Computed values

We ran r2SCAN on BaGa₂PdZn (No. 119) and found that its wavelength at the reflectance minimum is 530 nm and its reflectivity at the dip is 51 %.

We ran r2SCAN on ZrPtZn5 (P4/mmm) and found that its magnetization M is 0.0 Bohr magnetons per atom.

We ran r2SCAN on MgPd₅Y₂Zn₂ (No. 127) and found that its reflectivity at 450 nm is 48 %, its reflectivity at 550 nm is 61 %, its reflectivity at 633 nm is 66 % and its reflectivity at 650 nm is 67 %.

When Ir₂TaV (No. 123) is calculated with r2SCAN (remark: With all its spins parallel, the crystal lies 10 meV per spin above this order in r2SCAN, which is far more than in the model. So its spins don't follow the model, and none of these values can be relied on), the Curie–Weiss temperature is 254 K.

When Li3Mn2TaS6 (C2/m) is calculated with r2SCAN shifted to the HSE06 gap, the n_∞ is 2.86, the electronic part of the relative permittivity (ε_el) is 8.17, the 589 nm refractive index is 3.34, the static electronic birefringence is 0.390, the optical birefringence at 589 nm is 0.637 and the threshold energy for direct absorption of 1 per micrometer is 1.54 eV.

We ran r2SCAN on BNaO₁₄S₄ (No. 14) and found that its mean Bader basin volume V_Bader of Na is 8.8 Å³, its mean Bader basin volume V_Bader of B is 1.2 Å³, its mean Bader basin volume V_Bader of S is 3.9 Å³ and its mean Bader basin volume V_Bader of O is 16.8 Å³.

When AuK₃S₂ (No. 167) is calculated with r2SCAN+rVV10, the E_above_hull is 0.0 meV per atom, the cohesive energy per atom is 3.23 eV/atom, the calculated density is 3.40 g cm⁻³ and the ΔH_f (incl. SOC) is -1.108 eV/atom.

When Co₃Ni (No. 166) is calculated with SevenNet-l3i5 (machine-learned potential), the bulk modulus K is 166 GPa.

When AgInS₄Si (No. 82) (at 300 K) is calculated with r2SCAN, the 3rd-order/2nd-order force ratio in percent for thermal displacements with classical statistics is 18, the percentage contribution of four-phonon processes to the scattering of heat-carrying phonons is 22 and the percentage of κ_lat carried by phonon coherences is 4.

We ran r2SCAN+rVV10 on orthorhombic NiSi(011) on a trigonal SnS₂(0001) substrate (remark: this method failed a lab check: work of separation) and found that its work of interfacial separation is 1.05 J m⁻².

When Ga-site Cr in feldspar-type Ga₂O₈Si₂Sr (site 8f at 0.13 0.07 0.88, in the growth that favours it most) is calculated with r2SCAN with HSE06 band edges, the formation energy ΔE_f with the Fermi level at the center of the bandgap is 1.21 eV.

We ran r2SCAN+U on infinite-layer FeO₂Sr and found that its pressure derivative of the highest mode frequency is 6.4 cm-1/GPa, its −∂ln ν/∂ln V for the topmost phonon mode is 1.34, its lowest mode Grüneisen constant from 50 cm-1 upwards is 0.45 and its bulk modulus B is 109 GPa.

When Re2BrCl8 (C2/m) is calculated with HSE06, the computed band-gap energy is 0.0 eV.

When Ge₁₂Si₃Sn (No. 156) (-1.5% biaxial strain in the (0001) plane) is calculated with r2SCAN, the lowest optical phonon frequency at Γ (imaginary shown as negative) is 33.26 cm-1.

When Al₅NbSc₆ (No. 71) is calculated with r2SCAN, the closest Sc–Al contact distance is 2.86 Å and the closest Sc–Nb contact distance is 2.94 Å.

We ran r2SCAN on Au₁₂Ba₂Pd₅ (No. 166) and found that its optical absorption per unit volume of a small spherical particle in water between 400 and 700 nm is 18 μm²/μm³ and its optical absorption per unit volume of a small spherical particle in water between 700 and 1350 nm is 6.5 μm²/μm³.

When Ce₂O₄PuTe (No. 123) is calculated with r2SCAN+U, the heat of formation is -3.4 eV/atom.

When Ag₄F₂Se (No. 43) is calculated with r2SCAN, the reflectivity at 450 nm is 20 %, the reflectivity at 550 nm is 22 %, the reflectivity at 633 nm is 27 % and the reflectivity at 650 nm is 27 %.

We ran r2SCAN on Al₅Ir₄Mn (No. 123) and found that its bulk modulus K is 197 GPa.

When AgFeO₄ (No. 82) is calculated with PBEsol, the bulk modulus K is 18 GPa.

We ran RPA@r2SCAN on L12 Rh₃Sc and found that its heat of formation is -0.6 eV/atom. Measurements on Rh3Sc (Pm-3m) find a formation enthalpy of -207 kJ/mol (by direct synthesis calorimetry).

When antiperovskite Ti₃InN(111) on a hexagonal Si₃N₄(101̄0) substrate is calculated with r2SCAN+rVV10, the shortest distance across the interface is 1.98 Å and the interface dipole Δ is -0.37 eV.

When AlB₄N₅ (No. 82) (-3% uniaxial strain along [001]) is calculated with HSE06, the a-axis lattice constant is 5.968 Å, the c-axis length is 3.665 Å, the calculated density is 3.568 g cm⁻³, the average nearest-neighbor distance ⟨d_NN⟩ is 1.588 Å, the shortest N–neighbor distance in the first coordination shell is 1.559 Å and the longest center-to-vertex distance in the N coordination polyhedron is 1.603 Å.

When Ag₄AlSn (No. 123) is calculated with r2SCAN, the free-carrier plasma energy without interband screening is 6.17 eV, the minimum principal-axis bare plasma energy ħω_p,min is 4.95 eV, the lowest plasmon frequency is 10.52 eV, the localised surface plasmon Q factor (−ε_1/ε_2) for 633 nm light is 0.85, the solar energy absorption of an opaque layer is 24 % and the visible transmittance T_vis at a film thickness of 10 nm is 18 %.

When K₂O₆TiZr (No. 8) is calculated with HSE06, the a-axis lattice constant is 10.64 Å, the b lattice parameter is 4.086 Å, the c-axis length is 7.049 Å, the calculated density is 3.889 g cm⁻³, the average nearest-neighbor distance ⟨d_NN⟩ is 1.963 Å and the conventional-cell β is 119.2 deg.

We ran HSE06 on a defect pair of Hf-site Ba and Hf-site Ti in monoclinic HfO₂ (remark: the host may rearrange around Ba_Hf–Ti_Hf(0)) and found that its M_tot (q = 0) is 0 μB.

When rhombohedral LiNbO₃ (No. 161) (+1% biaxial strain in the (11-20) plane) is calculated with WC, the lowest optical phonon frequency at Γ (imaginary shown as negative) is 143.6 cm-1.

We ran PBEsol on kesterite-type Cu₂Se₄SnZn (+2.25% biaxial strain in the (110) plane, other dimensions held) and found that its energy difference ΔE with respect to the unstrained lattice is 10.01 meV per atom and its ⟨σ_∥⟩ (tension positive) is 3.083 GPa.

We ran r2SCAN+rVV10 on Cs2InAlTe4 (C2) and found that its calculated density is 4.59 g cm⁻³, its energy relative to the most stable decomposition products is 26 meV per atom and its cohesive energy per atom is 3.18 eV/atom.

We ran r2SCAN on Ga₂SSi (No. 122) and found that its phonon free energy F_ph(50 K) is 41 meV per atom, its phonon free energy F_ph(100 K) is 38 meV per atom, its phonon free energy F_ph(200 K) is 23 meV per atom, its phonon free energy F_ph(298 K) is -2 meV per atom, its phonon free energy F_ph(600 K) is -120 meV per atom and its phonon free energy F_ph(1000 K) is -334 meV per atom.

When AlGa₂N₄Sc (No. 40) is calculated with PBEsol, the electron effective mass m* is 0.42 m₀.

When CuMnScSi₂ (No. 119) is calculated with r2SCAN, the second-order elastic constant C11 is 181 GPa, the second-order elastic constant C12 is 65.6 GPa, the second-order elastic constant C13 is 80.2 GPa, the second-order elastic constant C33 is 210 GPa, the second-order elastic constant C44 is 63.7 GPa and the second-order elastic constant C66 is 61.0 GPa.